First-principles data

P2Se (P21/m), +1.5% biaxial strain in the (001) plane, other dimensions held by r2SCAN+D3(BJ) (remark: without LO-TO splitting) -> highest zone-center phonon 454 cm-1
MgSb2H2F14 (Pnma) by r²SCAN -> formation energy -2.52 eV/atom
cubic Sc$_2$O$_3$, N–H complex ($\mathrm{N_{O}}$–$\mathrm{H_{i}}$) by HSE -> net spin moment (charge +3) 1 μB, net spin moment (charge 0) 0 μB, net spin moment (charge -2) 0 μB
Ca4Al6O13 (I-43m) by r²SCAN -> volume 14.8 Å³/atom [measured: volume 15.12 Å³/atom (diffraction)]
FeSbSe (No. 14), at T = 300 K by r²SCAN -> lattice thermal conductivity within one 100 nm grain (a) 7.9 W/(m K), lattice thermal conductivity within one 100 nm grain (b) 8.1 W/(m K), lattice thermal conductivity within one 100 nm grain (c) 8.1 W/(m K)
tetragonal InGaAs$_2$ (100) [zincblende (110)] deposited on tetragonal CuGaTe$_2$ (110) by r2SCAN+rVV10 with HSE06 band edges (remark: not checked against measurements) -> valence offset (film less substrate) -0.13 eV, conduction offset (film less substrate) -0.77 eV
CH3NH3AsO2·H2O (P21) by r2SCAN+rVV10 -> field gradient Vzz (C) 3.77 ×10²¹ V/m², field gradient's asymmetry (C) 0.03, field gradient Vzz (As) -31.1 ×10²¹ V/m², field gradient's asymmetry (As) 0.42, quadrupole coupling size (As) 234 MHz, highest NQR line (As) 120 MHz
tetragonal GeP (I4mm) by GGA-PBEsol -> density of states within about 0.2 eV of the Fermi level 0.201 states/eV per atom, mean Fermi velocity 15.04 10⁵ m/s